formula; space group; functional; theoretical minimum vertical gap between the valence and conduction bands [eV]; observed
Sr2BiTaO6; I4/m, #87; HSE06; 3.72; -
NbSiS2Br6; P-1, #2; HSE06; 2.60; -
Rb2ZnTiO4; C2221, #20; HSE06; 5.31; -
Cs2HfO3; Cmcm, #63; HSE06; 4.65; -
ZnP4; P41212; HSE06; 1.59; -
LiH2SeI; Pmma, #51; HSE06; 4.54; -
CsTeSe3; P21/c, #14; HSE06; 1.63; -
K2SnF6; P-3m1; HSE06; 7.86; -
ordered K0.5Na0.5SnBr3; R3, #146; HSE06; 2.50; -
ditantalum pentoxide (Ta2O5); I-4, #82; PBEsol; 2.96; Ta2O5 (Amm2): band gap = 4.0 eV (powder, diffuse reflectance)
SrMg2FeH8; P-3m1; HSE06; 3.97; -
BeGa2S4; Pc, #7; HSE06; 3.89; -
alpha-P4S4; C2/c; HSE06; 2.98; -
KLaTeS; R-3m, #166; HSE06; 2.49; -
ReAlSi; Imm2, #44; HSE06; 1.20; -
Cs6Fe2Cl5F7; P4/mmm; r2SCAN+U+rVV10; 1.62; -
K2SnTe5; I4/mcm, #140; HSE06; 1.14; -
Cs5CuAs2; R-3m, #166; HSE06; 1.88; -
NaAgI2; Pmn21, #31; HSE06; 3.29; -
ordered Rb0.25Li0.75Cl; C2/m, #12; HSE06; 6.78; -
cubic K2SiH6; Fm-3m; r2SCAN+rVV10; 2.95; -
Li2CaTa2O7; Cmcm, #63; r2SCAN; 3.13; -
MnSbS2Br; C2/m, #12; HSE06; 2.42; -
Cu2Ga4Te7; C2, #5; HSE06; 1.45; Cu2Ga4Te7 (sphalerite, F-43m): optical gap = 1.04 eV (300 K, absorption)